Calculated properties

Calculations on Zn2Ni3SbO8 [R-3m] with r²SCAN+U yield a theoretical energy gap of 0.00 eV.
Calculations on Ta5Ga2Al [I4/mcm] with r2SCAN meta-GGA yield an absolute value of the nuclear quadrupole coupling constant of aluminum of 1.94 MHz and a highest NQR transition frequency for Al of 0.582 MHz.
With r²SCAN+rVV10, we obtain for Na2PaBr6 [P42/mnm] an E_f of -1.74 eV/atom.
With r2SCAN meta-GGA, we obtain for Sc2PdPt3Si4 [P-4m2] a plasma frequency of 4.55 eV, an RMS Fermi velocity of 5.18 ×10⁵ m/s, a product of electrical resistivity ρ and carrier mean free path λ of 13.2 ×10⁻¹⁶ Ω m², a minimum plasma frequency of 4.31 eV, a largest principal plasma frequency of 4.66 eV and a product of resistivity and electron mean free path along the most favourable axis of 12.3 ×10⁻¹⁶ Ω m².
With r2SCAN meta-GGA, we obtain for a (010) slab of Y3Pd2Si3 [Cmcm] (top layer 2 Y, then 2 Si) a γ_surf of 1.13 J/m².
With r²SCAN+rVV10 and r²SCAN, we obtain for BaBi2O4 [R-3m] a Froehlich coupling parameter of the electron polaron of 3.38, a stabilisation energy of the electron polaron of 169 meV and an average longitudinal optical (LO) phonon energy of 49 meV.
With r²SCAN+rVV10, we obtain for Ti2O (01-11) on an Al (100) substrate a separation work of 2.65 J/m², a shortest interatomic distance across the interface of 2.52 Å and a contact potential difference Φ(Ti2O) − Φ(Al) of -0.70 eV.
With r²SCAN with HSE06's shift, we obtain for 13.7Bi2O3-10.6Ta2O5-75.8TeO2 glass (mol%) (remark: a learned potential made the glass) a theoretical optical band gap Eg from the Tauc plot of 3.629 eV and a refractive index at a wavelength of 633 nm of 2.244.
Calculations on a H_i center in La2Zn2O5 [Pnma] with r²SCAN with HSE06 band edges yield a (-/+) transition level above the valence band of 1.86 eV and a (-/+) transition level below the conduction band of 1.53 eV.
Calculations on Pd2InHf [P4/mmm] with HISS (remark: without LO-TO splitting) yield a highest phonon wavenumber at q = 0 (without LO–TO splitting) of 166 cm⁻¹.
Measurements on undoped CuIn0.75Ga0.25Se2 (alloy, chalcopyrite, I-42d) find a band gap of 1.13 eV. Calculations on a random mixed crystal of CuIn0.75Ga0.25Se2 [I-42d] with HSE06 hybrid DFT yield a theoretical electronic band gap Eg with SOC included of 0.86 eV and a theoretical bowing parameter b of the energy gap of 0.03 eV.
Calculations on C17H13NOS2 [P-1] with r²SCAN+rVV10 shifted to the HSE06 gap yield a refractive index at 589 nm at 55° to the c axis of 1.75, a refractive index at 589 nm for light polarized at 33° to a of 2.12 and a refractive index at 589 nm at 46° to the c axis of 2.68.
Calculations on a (10-11) slab of Ti5Pt3 [P63/mcm] with r2SCAN meta-GGA yield a vacuum work function of 3.75 eV.
Calculations on Fe11O12 [P-1] with r²SCAN+U yield an E_f of -1.47 eV/atom.
Calculations on LaGeSe3 [P21/c] with r²SCAN+rVV10 yield a density of 5.61 g/cm3, an energy above the convex hull of competing phases of 2 meV/atom and a cohesive energy per atom of 4.62 eV/atom.
With r2SCAN meta-GGA, we obtain for Sc2Pd3Zn [P-3m1] a L* (CIELAB colour) of 70, an a* of 9, a CIELAB b* of 14 and a C* value in CIELAB color space of 16.
With r²SCAN + spin-orbit coupling, we obtain for mobile holes (h⁺) in BaTa6O16 [Amm2] a peak relaxation-time-normalized power factor at 300 K of 7.0 ×10¹⁰ W/(m K² s), a peak relaxation-time-normalized power factor at 600 K of 13 ×10¹⁰ W/(m K² s) and a peak relaxation-time-normalized power factor at 900 K of 22 ×10¹⁰ W/(m K² s).
With r2SCAN meta-GGA, we obtain for Cu2ZnGeTeS3 [Cm] a modulus of rigidity of 33 GPa and a tensile modulus of 86 GPa.
Calculations on delafossite silver aluminium oxide [R-3m] (pressurized to 12 GPa) with DFT (PBEsol) (remark: doubtful: the k-mesh, or the interpolation on it, may be too coarse) yield a direction-averaged CLTE at 300 K of 4.530 ×10⁻⁶ K⁻¹ and an overall Grueneisen parameter (T = 300 K) of 1.052.
With r2SCAN meta-GGA, we obtain for the (010) surface of LiNb10O18 [P21/c] (ending in half a plane of O over Nb, 2 Nb, 2 Nb, LiO8, 2 Nb, 2 Nb, Nb, 10 O and Nb) a vacuum work function of 5.28 eV.
When unstrained Pb3O4 (minium, P42/mbc) is measured, the highest zone-centre phonon is 548 cm⁻¹ (powder, 295 K, micro-Raman). Calculations on lead tetroxide (Pb3O4) [Pbam] (+1.5% equibiaxial strain in (100)) with r2SCAN meta-GGA (remark: without LO-TO splitting) yield a highest phonon wavenumber at q = 0 (without LO–TO splitting) of 506 cm⁻¹.
Calculations on Pt2Pd3Ni3 [Pmmm] with EAM (force field) yield a volume per atom of 13.3 Å³ per atom.
Calculations on Sr2YbReO6 [Fm-3m] with r2SCAN meta-GGA yield a L* (CIELAB colour) of 37, an a* of -1, a CIELAB b* of -5 and a C* value in CIELAB color space of 5.
Calculations on GaB4As3PSb [P1] with PET-OMAD-S (machine-learned potential) yield a volume per atom of 15.4 Å³ per atom.
Calculations on NbAu2 (10-11) on CaO (100) with r²SCAN+rVV10 with HSE06 band edges (remark: this method failed a lab check: a barrier's change between two metals on one substrate) yield a Schottky barrier height for electrons of 2.09 eV and a Schottky barrier height for holes of 3.23 eV.
With r2SCAN meta-GGA, we obtain for PdAu [C2/m] a L* (CIELAB colour) of 81, an a* of 1, a CIELAB b* of 5 and a C* value in CIELAB color space of 5.
Calculations on NaBaP3O9 [P-1] with r²SCAN+rVV10 yield a modulus of rigidity of 24 GPa and a tensile modulus of 61 GPa.
Calculations on Hf2ZrAg [P4/mmm] with r2SCAN meta-GGA yield a Hf 5d projected DOS at the Fermi level (states/eV per Hf atom) of 0.92, a Zr 4d projected DOS at the Fermi level (states/eV per Zr atom) of 0.44 and an Ag 4d projected DOS at the Fermi level (states/eV per Ag atom) of 0.042.
With r²SCAN+rVV10, we obtain for Ca2PoI2 [P-3m1] a mean Ca Bader volume of 14.9 Å^3, a mean Po Bader volume of 52.2 Å^3 and a mean I Bader volume of 53.5 Å^3.
Calculations on LiMgAs [F-43m] with r2SCAN meta-GGA (remark: without LO-TO splitting) yield a highest phonon wavenumber at q = 0 (without LO–TO splitting) of 327 cm⁻¹.
Calculations on V6Mn5Co [Immm] with r2SCAN meta-GGA yield a volume per atom of 12.8 Å³ per atom.
Calculations on Ba2SrCu6Ga3 [C2/m] with DFT (PBEsol) yield a highest Gamma-point phonon wavenumber of the calculated cell of 228.1 cm⁻¹ and a mixing energy relative to BaCu2Ga and SrCu2Ga in the R-3m structure of 2.199 meV/atom.